Computed values

[HSE06] rhombohedral HgInPTe [No. 160]: cell volume per atom = 30.0 Å³ per atom
[r²SCAN] La2Cu2Hg [Cmmm]: calculated Eg = 0.00 eV
[HSE06 + spin-orbit coupling] aluminum phosphide/gallium phosphide (substrate: GaP(001)): conduction band lineup (GaP measured from AlP) = 0.612 eV, valence band lineup (AlP measured from GaP) = -0.598 eV, calculated band gap Eg of AlP = 2.20 eV, calculated band gap Eg of GaP = 2.22 eV; vs experiment: the interface of AlP with GaP (zincblende): valence band offset 0.55 eV (GaP's edge is the higher)
[r²SCAN] tetragonal La₂Ir₃ZnSb₄ [No. 115]: zz component of the La electric-field-gradient tensor in its principal axis system = -3.39 ×10²¹ V/m², La quadrupolar asymmetry parameter ηQ = 0.17, modulus of the lanthanum nuclear quadrupole coupling e²Qq/h = 16.9 MHz, maximum lanthanum nuclear quadrupole resonance (NQR) frequency = 3.60 MHz, zz component of the Zn electric-field-gradient tensor in its principal axis system = -3.49 ×10²¹ V/m², Zn quadrupolar asymmetry parameter ηQ = 0.00
[r²SCAN] orthorhombic AuAl₁₆Ti₇O₄₀ [No. 42]: bulk modulus = 201 GPa
[r²SCAN] monoclinic CsTi₅Se₈ [No. 12]: mean Bader charge on cesium atoms = 0.81 e, mean Bader charge on titanium atoms = 1.59 e, mean Bader charge on selenium atoms = -1.09 e
[HSE06] monoclinic Na₂Ag₂NiCl₆ [No. 12]: calculated direct band gap = 3.63 eV
[r2SCAN with HSE06 band edges] orthorhombic RbNdMo₂O₈ [No. 60], molybdenum-on-neodymium antisite: number of unpaired electrons outside 4f shells in charge state +3 = 0.00, number of unpaired electrons outside 4f shells in charge state +2 = 1, number of unpaired electrons outside 4f shells in charge state +1 = 2, number of unpaired electrons outside 4f shells in charge state 0 = 3, number of unpaired electrons outside 4f shells in charge state -1 = 2
[r²SCAN] tetragonal Mg₂PdCu [No. 123]: ωp = 7.80 eV, root-mean-square Fermi velocity = 10.4 ×10⁵ m/s, product of electrical resistivity ρ and carrier mean free path λ = 8.61 ×10⁻¹⁶ Ω m², lowest Drude plasma frequency = 7.72 eV, ωp,max = 7.84 eV, ρλ product along the best axis = 8.31 ×10⁻¹⁶ Ω m²
[r²SCAN] orthorhombic SrPdTl₂ [No. 63]: Sr 4d PDOS at EF (states/eV/Sr atom) = 0.37, Pd 4d PDOS at EF (states/eV/Pd atom) = 0.21, Tl 6s PDOS at EF (states/eV/Tl atom) = 0.087, Tl 6p PDOS at EF (states/eV/Tl atom) = 0.61
[HSE06] orthorhombic ScAgTe₂O₈(0 1 0) slab [No. 65], 10.7 Å thick layer: calculated Eg = 1.12 eV
[r2SCAN + spin-orbit coupling] KSmTe2 [R-3m], holes: S at carrier concentration 1e+18 cm⁻³ and T = 300 K = 394 μV/K, S at carrier concentration 1e+19 cm⁻³ and T = 300 K = 206 μV/K, S at carrier concentration 1e+20 cm⁻³ and T = 300 K = 75 μV/K, S at carrier concentration 1e+21 cm⁻³ and T = 300 K = 25 μV/K
[r2SCANh] Ba2V2O7 [P-1]: calculated direct band gap = 4.92 eV, crystal density = 4.52 g/cm^3, E_hull (compound itself excluded from the hull) = -19 meV atom⁻¹; vs experiment: band gap 3.09 eV (powder, UV-visible absorption edge)
[HSE06] ZnAl2Te4 [I-4]: calculated Eg = 2.45 eV
[r²SCAN] tetragonal SrRuPF [No. 129]: number of electrons in occupied 4d states per Ru atom = 7.6, barycentre of the filled part of the Ru 4d band referenced to the Fermi energy = -2.69 eV, number of electrons in occupied 3p states per P atom = 3.7, barycentre of the filled part of the P 3p band referenced to the Fermi energy = -4.07 eV, number of electrons in occupied 2p states per F atom = 5.8, barycentre of the filled part of the F 2p band referenced to the Fermi energy = -6.47 eV
[r²SCAN] hexagonal Mg₂Co₃Si [No. 194]: volume-normalised absorption cross-section of a small spherical particle in water over 400–700 nm = 16 μm²/μm³, volume-normalised absorption cross-section of a small spherical particle in water over 700–1350 nm = 4.0 μm²/μm³
[r²SCAN] rhombohedral Ba₂Cu₂IrO₆(101̄1) slab [No. 166], terminated by Cu over BaO₃: mean tensile surface stress (τ11 + τ22)/2 = -1.2 N/m
[r2SCAN+rVV10] rhombohedral ordered K₀.₅Na₀.₅BaI₃ [No. 146]: cell volume per atom = 47.5 Å³ per atom
[r2SCAN+rVV10] orthorhombic indium(I) chloride [No. 63]: In–Cl nearest-neighbor distance = 2.81 angstrom
[r²SCAN] HfZrO4 [P-4m2]: mean Bader charge on hafnium atoms = 2.74 e, mean Bader charge on zirconium atoms = 2.70 e, mean Bader charge on oxygen atoms = -1.36 e
[r2SCAN+rVV10] orthorhombic Na₃BaYb₂BiSb₂ [No. 38]: zz component of the Ba electric-field-gradient tensor in its principal axis system = 8.60 ×10²¹ V/m², Ba quadrupolar asymmetry parameter ηQ = 0.46, modulus of the barium nuclear quadrupole coupling e²Qq/h = 49.1 MHz, maximum barium nuclear quadrupole resonance (NQR) frequency = 25.4 MHz, zz component of the Bi electric-field-gradient tensor in its principal axis system = -22.1 ×10²¹ V/m², Bi quadrupolar asymmetry parameter ηQ = 0.23
[PET-OMat-S (machine-learned potential)] trigonal GeHgS₂ [No. 156]: E_form = -0.15 eV/atom
[r²SCAN] D022 niobium trialuminide(1 0 1) slab: surface energy = 2.10 J m-2
[r²SCAN] tetragonal NbWMo₂ [No. 123]: zz component of the Mo electric-field-gradient tensor in its principal axis system = 3.34 ×10²¹ V/m², Mo quadrupolar asymmetry parameter ηQ = 0.88, modulus of the molybdenum nuclear quadrupole coupling e²Qq/h = 1.78 MHz, maximum molybdenum nuclear quadrupole resonance (NQR) frequency = 0.479 MHz
[r2SCAN with HSE06 band edges] monoclinic hafnium oxide, indium substitutional on hafnium (remark: further charges may be stable): PL band width W(300 K) for electron capture by the 0 state = 0.65 eV
[r²SCAN] Heusler Co₂VAl: real part ε1 of the complex permittivity for 633 nm light = 47, ε″(633 nm) = 31
[r²SCAN] orthorhombic Ca₄Ti₃O₁₀ [No. 61]: maximum phonon frequency = 809 1/cm, arithmetic mean of the phonon frequencies = 341 1/cm, ΘD from the first moment of the phonon DOS = 655 K, max. phononic bandgap width = 54 1/cm, zero-point vibrational energy (ZPVE) = 63.5 meV atom⁻¹, specific heat at constant volume at 298 K = 0.718 kJ/(kg K)
[r²SCAN] tetragonal Mn₃FeNi₁₂ [No. 123]: net magnetization = 1.37 μB per atom
[r²SCAN] hexagonal Mg₂InN [No. 194]: elastic tensor component C11 = 169 GPa, elastic tensor component C12 = 57.4 GPa, elastic tensor component C13 = 15.6 GPa, elastic tensor component C33 = 107 GPa, elastic tensor component C44 = 4.0 GPa
[HSE06 + spin-orbit coupling] CaAg2GeSe4 [I222]: intrinsic Seebeck coefficient along the c axis at 300 K = 117 μV/K, intrinsic Seebeck coefficient along the c axis at 600 K = 122 μV/K, intrinsic Seebeck coefficient along the c axis at 900 K = 121 μV/K
[HSE12s] monoclinic Mg₄Pt₃AuGa₂ [No. 5]: average DOS within approximately ±0.2 eV of the Fermi level = 0.278 states/eV per atom
[r2SCAN with the coupling to phonons] orthorhombic Sr₂Rh₅B₄ [No. 69], spin-orbit: if heavy: r2SCAN electronic specific heat coefficient γ, including any spin-orbit correction = 18.50 mJ/(mol K²)